At the DFT-PBEsol level, rhombohedral Hf3TiN4 [R-3m] (+2.4% (10-10) biaxial strain, out-of-plane dimension fixed) shows a calculated VBM–CBM gap of 0.00 eV.
According to DFT-PBEsol, δ-HAlO2 [Pmn21] has a calculated VBM–CBM gap of 6.03 eV.
At the mBJ level, orthorhombic Be6ZnCdO8 [Imm2] shows a calculated VBM–CBM gap of 4.55 eV.
According to DD-RSH-CAM with spin-orbit coupling, BaSrTh2N4 [P-6m2] has a calculated VBM–CBM gap of 1.56 eV.
According to HSEsol, CsCu2I3 [Cmcm] has a calculated VBM–CBM gap of 3.48 eV.
According to WC, tetragonal TiTaCu2 [P4/mmm] (cell parameters taken from TiTaRu2) has a calculated VBM–CBM gap of 0.00 eV.
According to DFT-HSE06, monoclinic IrSiS [P21/c] has a calculated VBM–CBM gap of 1.84 eV.
At the DFT-PBE level, cubic CsRb3Br4 [Pm-3m] shows a calculated VBM–CBM gap of 4.11 eV.
At the TASK level, SiGeS4 [P21] shows a calculated VBM–CBM gap of 2.52 eV.
At the DFT-r2SCAN level, BiScNb2O8 [C2] shows a calculated VBM–CBM gap of 2.68 eV.
At the DFT-HSE06 level, triclinic Li3(CN2)(N3) [P-1] shows a calculated VBM–CBM gap of 5.01 eV.
According to DFT-r2SCAN, hexagonal GdNb2B6 [P63/mmc] has a calculated VBM–CBM gap of 0.00 eV.
At the DFT-PBEsol level, antifluorite Mg2Sn [Fm-3m] (+3% biaxial strain in the (001) plane) shows a calculated VBM–CBM gap of 0.00 eV. When unstrained Mg2Sn (Fm-3m) is measured, the band gap is 0.35 eV (an indirect gap, extrapolated to 0 K).
At the DFT-HSE06 level, Al2GaN3 [P-3m1] shows a calculated VBM–CBM gap of 4.31 eV. Measurements on Al2GaN3 (alloy, P63mc) find a band gap of 4.87 eV (film, optical transmittance and reflectance).
At the DFT-HSE06 level, tetragonal Rb2MgHgBr6 [P4/m] shows a calculated VBM–CBM gap of 1.93 eV.
According to DFT-PBEsol, tetragonal LaVO4 [I41/amd] has a calculated VBM–CBM gap of 3.00 eV. As measured, LaVO4 (monoclinic monazite, P21/c) has a band gap of 3.5 eV (powder).
According to DFT-r2SCAN, orthorhombic ZrTeCl2 [Pnma] has a calculated VBM–CBM gap of 0.95 eV.
At the DFT-HSE06 level, tetragonal Li3AgTe2 [P-4m2] shows a calculated VBM–CBM gap of 2.64 eV.
According to DFT-r2SCAN, TiAuGa [P63/mmc] has a calculated VBM–CBM gap of 0.00 eV.
According to DFT-HSE06, alpha-K2ZnBr4 has a calculated VBM–CBM gap of 4.96 eV.
According to DFT-HSE06, rhombohedral SrPbO2 [R-3m] has a calculated VBM–CBM gap of 2.52 eV.
At the GW (G0W0@PBE) level, trigonal InGaAlAs3 [P3m1] shows a calculated VBM–CBM gap of 0.63 eV.
At the DFT-HSE06 level, trigonal Cd3PCl3 [P-3m1] shows a calculated VBM–CBM gap of 2.91 eV. Experiment gives Cd3PCl3 (phase not stated) an optical gap of 2.7 eV (UV-visible absorption).
At the DFT-HSE06 level, scheelite-type LiBiF4 shows a calculated VBM–CBM gap of 6.27 eV.